Computed values

Within PBEsol, hcp yttrium (Y) (P6_3/mmc) is found to have a wavenumber of the lowest-lying optical phonon at the Brillouin zone centre (negative if imaginary) of 87.96 1/cm, a mean coefficient of linear thermal expansion at room temperature of 7.202 ppm/K, a mode-averaged Grüneisen parameter at room temperature of 0.672, a C_p(300 K) of 25.73 J/(mol K) and an absolute entropy at 298.15 K of 44.37 J/(mol K). Measurements on it find a linear thermal expansion coefficient of 10.8 10⁻⁶/K (mean coefficient), a Grüneisen parameter of 1, a heat capacity of 26.4 J/(mol K) (298 K) and a standard entropy of 44.4 J/(mol K) (α, 298 K).
MgGeP2 (I-42d) was studied in PET-OMAD-S (machine-learned potential), where its wavenumber of the lowest-lying optical phonon at the Brillouin zone centre (negative if imaginary) equals 96.61 1/cm, its mean coefficient of linear thermal expansion at room temperature equals 3.995 ppm/K, its mode-averaged Grüneisen parameter at room temperature equals 0.484, its C_p(300 K) equals 87.52 J/(mol K) and its absolute entropy at 298.15 K equals 105.84 J/(mol K).
half-Heusler MgPdSb was studied in PET-OMAD-S (machine-learned potential), where its wavenumber of the lowest-lying optical phonon at the Brillouin zone centre (negative if imaginary) equals 150.6 1/cm, its mean coefficient of linear thermal expansion at room temperature equals 13.66 ppm/K, its mode-averaged Grüneisen parameter at room temperature equals 1.791, its C_p(300 K) equals 72.78 J/(mol K) and its absolute entropy at 298.15 K equals 108.15 J/(mol K).
hexagonal lanthanum(III) chloride (LaCl3) was studied in PBEsol, where its wavenumber of the lowest-lying optical phonon at the Brillouin zone centre (negative if imaginary) equals 83.18 1/cm, its mean coefficient of linear thermal expansion at room temperature equals 17.25 ppm/K, its mode-averaged Grüneisen parameter at room temperature equals 1.184, its C_p(300 K) equals 96.48 J/(mol K) and its absolute entropy at 298.15 K equals 138.32 J/(mol K). As measured, it has a heat capacity of 24.76 cal/(mol K) (298 K) and a standard entropy of 32.88 cal/(mol K) (298.15 K, cryogenic heat-capacity calorimetry).
TiVC2 (P4/mmm) was studied in PET-OMAD-S (machine-learned potential), where its wavenumber of the lowest-lying optical phonon at the Brillouin zone centre (negative if imaginary) equals 278.8 1/cm, its mean coefficient of linear thermal expansion at room temperature equals 9.261 ppm/K, its linear thermal expansivity normal to the c-axis at room temperature equals 10.01 ppm/K, its c-axis coefficient of thermal expansion (CTE) at room temperature equals 7.754 ppm/K, its mode-averaged Grüneisen parameter at room temperature equals 2.273 and its C_p(300 K) equals 70.44 J/(mol K).
α-beryllium sulphate (BeSO4) was studied in PET-OMAD-S (machine-learned potential), where its wavenumber of the lowest-lying optical phonon at the Brillouin zone centre (negative if imaginary) equals 177.4 1/cm, its mean coefficient of linear thermal expansion at room temperature equals 7.165 ppm/K, its linear thermal expansivity normal to the c-axis at room temperature equals 13.43 ppm/K, its c-axis coefficient of thermal expansion (CTE) at room temperature equals -5.358 ppm/K, its mode-averaged Grüneisen parameter at room temperature equals 0.318 and its C_p(300 K) equals 86.40 J/(mol K). As measured, BeSO4 (I-4) has a heat capacity of 85.8 J/(mol K) (α, tetragonal).
AgCuAl (P3m1) was studied in PET-OMAD-S (machine-learned potential), where its wavenumber of the lowest-lying optical phonon at the Brillouin zone centre (negative if imaginary) equals 106.5 1/cm, its mean coefficient of linear thermal expansion at room temperature equals 9.313 ppm/K, its linear thermal expansivity normal to the c-axis at room temperature equals 11.73 ppm/K, its c-axis coefficient of thermal expansion (CTE) at room temperature equals 4.475 ppm/K, its mode-averaged Grüneisen parameter at room temperature equals 1.168 and its C_p(300 K) equals 70.32 J/(mol K).
Within PBEsol, potassium lanthanum sulfide (KLaS2) (R-3m) is found to have a wavenumber of the lowest-lying optical phonon at the Brillouin zone centre (negative if imaginary) of 94.92 1/cm, a mean coefficient of linear thermal expansion at room temperature of 15.76 ppm/K, a mode-averaged Grüneisen parameter at room temperature of 1.343, a C_p(300 K) of 96.56 J/(mol K) and an absolute entropy at 298.15 K of 140.48 J/(mol K).
Within PET-OMAD-S (machine-learned potential), beta-cristobalite-type germanium oxide (GeO2) (I-42d) is found to have a wavenumber of the lowest-lying optical phonon at the Brillouin zone centre (negative if imaginary) of 153.1 1/cm, a mean coefficient of linear thermal expansion at room temperature of 1.032 ppm/K, a mode-averaged Grüneisen parameter at room temperature of 0.043, a C_p(300 K) of 53.40 J/(mol K) and an absolute entropy at 298.15 K of 58.89 J/(mol K). As measured, GeO2 (amorphous) has a linear thermal expansion coefficient of 7.7 10⁻⁶/K (300 to 500 K, glass, below Tg). As measured, GeO2 (crII, P42/mnm) has a standard entropy of 39.71 J/(mol K) (298.15 K). As measured, GeO2 (hexagonal, P3121) has a heat capacity of 12.45 cal/(mol K) (298.15 K). As measured, GeO2 (rutile, P42/mnm) has a Grüneisen parameter of 1.166 (293 K, thermal, from Hill average bulk modulus, ultrasonic pulse).
GaBAs2 (P-4m2) was studied in PBEsol, where its wavenumber of the lowest-lying optical phonon at the Brillouin zone centre (negative if imaginary) equals 107.8 1/cm, its mean coefficient of linear thermal expansion at room temperature equals 5.572 ppm/K, its linear thermal expansivity normal to the c-axis at room temperature equals 5.243 ppm/K, its c-axis coefficient of thermal expansion (CTE) at room temperature equals 6.230 ppm/K, its mode-averaged Grüneisen parameter at room temperature equals 0.820 and its C_p(300 K) equals 84.36 J/(mol K).
Within PBEsol, ScNi2In (Fm-3m) is found to have a wavenumber of the lowest-lying optical phonon at the Brillouin zone centre (negative if imaginary) of 126.6 1/cm, a mean coefficient of linear thermal expansion at room temperature of 13.22 ppm/K, a mode-averaged Grüneisen parameter at room temperature of 1.982, a C_p(300 K) of 98.60 J/(mol K) and an absolute entropy at 298.15 K of 137.84 J/(mol K).
Within PBEsol, HfSiO4 (I41/amd) (at 6 GPa) is found to have a wavenumber of the lowest-lying optical phonon at the Brillouin zone centre (negative if imaginary) of 111.0 1/cm, a mean coefficient of linear thermal expansion at room temperature of 2.014 ppm/K, a mode-averaged Grüneisen parameter at room temperature of 0.593, a C_p(300 K) of 99.72 J/(mol K) and an absolute entropy at 298.15 K of 89.94 J/(mol K). In experiments on HfSiO4 (I41/amd) at ambient pressure, the linear thermal expansion coefficient is 3.6 10⁻⁶/K (298 to 1573 K, XRD).